Pd2CdIn (space group Fm-3m) by r2SCAN meta-GGA => V/N 17.1 Å³ per atom
La3Lu5O12 (space group No. 6) by DFT (PBE) => V/N 14.6 Å³ per atom
LuRh2In2 (space group I4/mmm) by r2SCAN meta-GGA => V/N 20.8 Å³ per atom
BaAcAgO3 (space group No. 160) by r2SCAN meta-GGA => V/N 21.5 Å³ per atom
zinc-blende BeSe, -1.5% equibiaxial strain in (001) by PET-MAD-S 1.6 (machine-learned potential) => V/N 16.9 Å³ per atom
Li5CuO4 (space group No. 2) by r2SCAN meta-GGA => V/N 8.7 Å³ per atom
SrVN2 (space group No. 14) by SevenNet-l3i5 (machine-learned potential) => V/N 15.3 Å³ per atom
Cs2TcF6 (space group No. 164) by r2SCAN meta-GGA => V/N 18.8 Å³ per atom [experiment: volume 18.66 Å³/atom (200 K, diffraction)]
NaMgSb (space group No. 129) by DFT (PBE) => V/N 27.9 Å³ per atom [experiment: volume 27.57 Å³/atom (diffraction)]
Na2CrSe2 (space group No. 12) by r2SCAN meta-GGA => V/N 24.5 Å³ per atom
B2 YZn (space group Pm-3m), -2% biaxial strain in the (001) plane by SevenNet-0 (machine-learned potential) => V/N 22.5 Å³ per atom [experiment: unstrained YZn (Pm-3m): volume 22.56 Å³/atom (diffraction)]
RbPdAuCl4 (space group P21/m) by r2SCAN+rVV10 => V/N 28.6 Å³ per atom
LiLa3 (space group No. 221) by AM05 => V/N 32.2 Å³ per atom
Na2SrGeS4 (space group No. 121), ε_[001] = -3%, uniaxial by MACE-MPA-0 (machine-learned potential) => V/N 24.0 Å³ per atom [experiment: unstrained Na2SrGeS4 (R3c): volume 23.15 Å³/atom (296 K, diffraction)]
Mg3Sb2 (space group No. 164) by DFT (PBE) => V/N 26.5 Å³ per atom [experiment: volume 26.18 Å³/atom (diffraction)]
SrNiPF (space group No. 129) by r2SCAN meta-GGA => V/N 16.6 Å³ per atom
SrNiSi2O6 (space group No. 87) by r2SCAN+U => V/N 13.4 Å³ per atom
HfTiC (space group No. 65) by DFT (PBEsol) => V/N 14.4 Å³ per atom
BaHf3P4 (space group No. 166) by r2SCAN meta-GGA => V/N 20.8 Å³ per atom
RbScF4 (space group No. 63) by r2SCAN+rVV10 => V/N 17.4 Å³ per atom
ordered Mg0.5Zn0.5O (space group No. 141) by r2SCAN meta-GGA => V/N 9.5 Å³ per atom
Th3C2NF (space group No. 166) by r2SCAN meta-GGA => V/N 18.1 Å³ per atom
Pt2CuAl (space group No. 123) by EAM (force field) (remark: doubtful: it relaxed to a cell whose proportions differ from the given one's by over 8%) => V/N 14.0 Å³ per atom
CeMn3Ru4O12 (space group Im-3) by r2SCAN+U => V/N 10.8 Å³ per atom
ordered CsI0.75Br0.25 (space group No. 229) by PET-OMAD-S (machine-learned potential) => V/N 43.9 Å³ per atom
ordered In0.5Al0.5Te (space group No. 140) by r2SCAN meta-GGA => V/N 31.3 Å³ per atom
Ni3Si (space group No. 225) by r2SCAN meta-GGA => V/N 10.5 Å³ per atom
Co3NiSi8 (space group Pm-3m) by DFT (PBE) => V/N 12.9 Å³ per atom
Bi2Br3Cl3 (space group P3) by r2SCAN+rVV10 => V/N 29.1 Å³ per atom
wurtzite InN by DFT (PBEsol) => V/N 15.4 Å³ per atom [experiment: volume 15.39 Å³/atom (diffraction)]
NbWB2 (space group No. 38) by r2SCAN meta-GGA => V/N 10.8 Å³ per atom
InAl2As3 (space group I-4m2) by DFT (PBEsol) => V/N 24.6 Å³ per atom